Task: estimate the r2SCAN result for the ε-Ag3Sn (001) surface (outermost layer 2 Ag, subsurface AgSn).
Answer: average surface stress (fxx + fyy)/2 (positive in tension) 0.6 N/m

Q: What does HSE06 give for the vacancy-oxygen pair (v_N–O_N) in wurtzite AlN?
A: The association energy for Fermi level in the middle of the gap (positive if bound) is -0.53 eV, the association energy for Fermi level at the conduction band minimum (positive if bound) is 1.30 eV and the association energy for neutral defects (positive if bound) is 1.62 eV.

Task: estimate the r²SCAN+U+rVV10 result for tetragonal NaGdW2O8 [#82].
Answer: V/N 12.7 Å³/atom

Q: What does r²SCAN+U give for Ba2 F6 V1 [#14]?
A: The average spin moment ms per V site including the moments it induces is 3 μB.

Q: What does r2SCAN give for Mo2 Ru1 V3 [#123]?
A: The molybdenum electric field gradient (Vzz) is 2.51 ×10²¹ V/m², the Mo quadrupolar asymmetry parameter ηQ is 0.00, the abs(CQ) for Mo is 1.33 MHz, the highest ν_NQR(Mo) is 0.400 MHz, the ruthenium electric field gradient (Vzz) is -4.97 ×10²¹ V/m² and the Ru quadrupolar asymmetry parameter ηQ is 0.00.

Q: What does PBEsol give for MoCu2 [C2/c]?
A: The lowest zone-center optical phonon frequency (negative if imaginary) is 96.25 cm⁻¹, the λe-ph is 0.502 and the conduction-electron mean free path at 300 K is 3.300 nm.

Task: estimate the r²SCAN+rVV10 result for CaO(100)/CaGeN2(001).
Answer: separation work 0.795 J/m², minimum atom–atom distance between film and substrate 2.36 angstrom and interfacial dipole energy -1.26 eV

Q: What does HSE06 give for Cd4 S1 Se2 Te1 [#115]?
A: The lowest zone-center optical phonon frequency (negative if imaginary) is 35.26 cm⁻¹.

Q: What does r2SCAN give for Ca2 Ga3 Ge1 Pt2 [#8]?
A: The imaginary dielectric function ε2 (interband only) at 0.5 eV is 45, the imaginary dielectric function ε2 (interband only) at 0.75 eV is 31, the imaginary dielectric function ε2 (interband only) at 1 eV is 30, the imaginary dielectric function ε2 (interband only) at 1.25 eV is 24, the imaginary dielectric function ε2 (interband only) at 1.5 eV is 19 and the imaginary dielectric function ε2 (interband only) at 2 eV is 15.

Task: estimate the r2SCAN result for PaSc3Tc3 [R3m].
Answer: abs(CQ) for Tc 46.4 MHz and highest ν_NQR(Tc) 7.72 MHz

Task: estimate the r²SCAN+rVV10 result for the Dy1 Sb1 Sc1 (100) surface [#129] (outermost layer Dy1 Sb1 Sc1, subsurface Dy1 Sb1 Sc1).
Answer: outward displacement of the outermost Dy atoms relative to the slab centre -0.03 angstrom, outward displacement of the outermost Sc atoms relative to the slab centre 0.08 angstrom and outward displacement of the outermost Sb atoms relative to the slab centre -0.01 angstrom

Task: estimate the HSE06 result for B1 YN (+0.8% biaxial strain in the (110) plane).
Answer: lowest zone-center optical phonon frequency (negative if imaginary) 187.4 cm⁻¹

Q: What does r2SCAN give for Y2Sc3Ru2 [C2/m]?
A: The DOS(EF) is 0.94 per eV per atom.

Task: estimate the r2SCAN result for Am2 Li1 O3 [#71].
Answer: average Bader charge of Li 0.87 e, average Bader charge of Am 1.71 e and average Bader charge of O -1.43 e

Task: estimate the PET-OMat-S+D3(BJ) (machine-learned potential) result for Mg3 Se5 Te1 Zn3 [#156].
Answer: lowest zone-center optical phonon frequency (negative if imaginary) 23.40 cm⁻¹

Task: estimate the MACE-MPA-0+D3(BJ) (machine-learned potential) result for H1 Ta1 Te2 [#160].
Answer: lowest zone-center optical phonon frequency (negative if imaginary) 102.2 cm⁻¹

Task: estimate the r2SCAN result for B3 Be3 F4 Li1 O9 Sr3 [#160].
Answer: average frequency weighted by the Li partial VDOS 414 cm⁻¹, average frequency weighted by the Sr partial VDOS 131 cm⁻¹, average frequency weighted by the Be partial VDOS 704 cm⁻¹, average frequency weighted by the B partial VDOS 919 cm⁻¹, average frequency weighted by the O partial VDOS 519 cm⁻¹ and average frequency weighted by the F partial VDOS 286 cm⁻¹

Task: estimate the HSE06 result for RbNa2AuO2 [Pnnm].
Answer: V/N 19.2 Å³/atom
As measured, RbNa2AuO2 (Pnnm) has a volume of 18.90 Å³/atom (diffraction).

Q: What does r²SCAN+rVV10 give for Ag1 Cl8 Pb2 Sr1 [#10]?
A: The T_vis of a 10 nm film is 89 %, the energy width ΔE of the hyperbolic window is 0.90 eV and the average interband ε₂ between 800 and 2500 nm is 0.74.

Task: estimate the HSE06 + SOC result for electrons as charge carriers in As2 Ru3 Ti2 [#160].
Answer: Seebeck coefficient at 300 K and a carrier concentration of 1e+18 cm⁻³ -474 uV/K, Seebeck coefficient at 300 K and a carrier concentration of 1e+19 cm⁻³ -282 uV/K, Seebeck coefficient at 300 K and a carrier concentration of 1e+20 cm⁻³ -146 uV/K and Seebeck coefficient at 300 K and a carrier concentration of 1e+21 cm⁻³ -57 uV/K

Q: What does r²SCAN+U give for Mg1 O20 Ti11 [#8]?
A: The bulk modulus is 175 GPa.

Task: estimate the r²SCAN+rVV10 result for Mg2Ge(110)/KPrO2(10-14).
Answer: separation work 0.85 J/m², minimum atom–atom distance between film and substrate 1.96 angstrom and interfacial dipole energy 2.64 eV

Task: estimate the r2SCAN result for Ag10 Ba1 Ga2 [#69].
Answer: unscreened free-electron (Drude) plasma energy 4.88 eV, minimum principal-axis bare plasma energy ħω_p,min 4.13 eV, lowest bulk plasmon energy 7.39 eV, plasmonic quality factor −ε1/ε2 at 633 nm 1.5, fraction of incident sunlight absorbed by an opaque specimen 24 % and T_vis of a 10 nm film 34 %

Q: What does r²SCAN+rVV10 give for C12H10CdN2O4 [#98]?
A: The density of states effective mass for electrons is 2.2 mₑ, the electron effective density of states (Nc) at 300 K is 8.4e+19 cm⁻³, the energy offset of the second conduction band from the first is 0.05 eV, the mh is 4.4 mₑ, the mh* (DOS) is 4.8 mₑ and the effective density of states in the valence band at 300 K is 2.7e+20 cm⁻³.